First-principles data

* WSTe (C2/m): HSE density of states within about 0.2 eV of the Fermi level 0.224 states/eV per atom
* ZrCuRbTe3 (P2_1/m): r2SCAN+rVV10 energy above hull 0.0 meV/atom, cohesive energy 4.02 eV/atom, density 5.48 g/cm³, formation energy with spin-orbit coupling -0.942 eV/atom
* La5ScSb6 (C2/m): PET-MAD-S 1.6 (machine-learned potential) (remark: without LO-TO splitting) top optical phonon 136 cm-1
* Zn2CaAs2 (P-3m1), -3% biaxial strain in the (0001) plane: GGA-PBEsol lattice constant a 4.001 Å, lattice constant c 7.036 Å, density 5.459 g/cm³, mean distance to the nearest neighbour 2.549 Å, shortest distance from Zn to its first shell of neighbours 2.452 Å, longest distance from Zn to its first shell of neighbours 2.594 Å; vs measured: unstrained Zn2CaAs2 (CaAl2Si2 type, P-3m1): density 5.06 g/cm³ (X-ray density, X-ray diffraction); unstrained Zn2CaAs2 (P-3m1): a = 4.162, c = 7.01 Å (diffraction)
* Al2ZnSiN4 (Pc), vacant N site: the study of a defect in DD-RSH-CAM (with r2SCAN's lattice and size correction) anion vacancy's donor level below the conduction-band bottom, by DD-RSH-CAM 1.66 eV, defect's acceptor level by DD-RSH-CAM, above the valence-band top 4.65 eV, defect's deepest level by DD-RSH-CAM, from the nearer band edge 1.66 eV
* glassy Si0.89Ca0.11O1.89: r2SCAN+rVV10 (remark: a learned potential made the glass; this method failed its lab check; its conductivities tend to be low) Allen-Feldman thermal conductivity at 300 K 0.919 W/(m K), thermal diffusivity at 300 K 0.525 mm²/s
* NiNbFr2S4 (Fddd): r2SCAN+rVV10 energy above hull 7 meV/atom, density 4.86 g/cm³, formation energy with spin-orbit coupling -1.230 eV/atom
* GaCu3S4 (I-42m): HSE theoretical band gap 0.00 eV
* TlK3Cl6 (P2_1/c): r2SCAN+rVV10 elastic constant (C46) -2.0 GPa
* film of Fm-3m CaTe (100) on I4_1/amd TbVO4 (110): r2SCAN+rVV10 with HSE06 band edges (remark: 4f levels left out) valence offset (film less substrate) 3.92 eV, conduction offset (film less substrate) 1.49 eV
* HgSe2·2NH3 (P-1): r2SCAN+rVV10 field gradient Vzz (N) -7.21 ×10²¹ V/m², field gradient's asymmetry (N) 0.09, quadrupole coupling size (N) 3.56 MHz, highest NQR line (N) 2.76 MHz, field gradient Vzz (Se) -51.3 ×10²¹ V/m², field gradient's asymmetry (Se) 0.93
* U3CeK3Se8 (R-3m): r2SCAN+rVV10 nearest neighbours (U–Se) 2.91 Å, nearest neighbours (Ce–Se) 2.97 Å, nearest neighbours (K–Se) 3.30 Å
* farringtonite Mg3P2O8 (011) surface: r²SCAN adsorption energy of whole H2 in r2SCAN -0.19 eV
* AgNO3 (Pbca), electrons as charge carriers: HSE06+SOC highest power factor over relaxation time (300 K) 4.3 ×10¹⁰ W/(m K² s), highest power factor over relaxation time (600 K) 9.6 ×10¹⁰ W/(m K² s), highest power factor over relaxation time (900 K) 13 ×10¹⁰ W/(m K² s)
* BeZn3Te4 (I-42m), Li dopant on a Zn site, site 2a at 0 0 0: HSE transition level above valence band (0/-1) 0.07 eV, transition level below conduction band (0/-1) 2.72 eV
* CdHCl3 (P21/m): r2SCAN+rVV10 shifted to the HSE06 gap refractive index at long wavelengths 1.78, electronic permittivity 3.17, refractive index at 589 nm 1.81, birefringence at long wavelengths 0.123, birefringence at 589 nm 0.131, Abbe number 39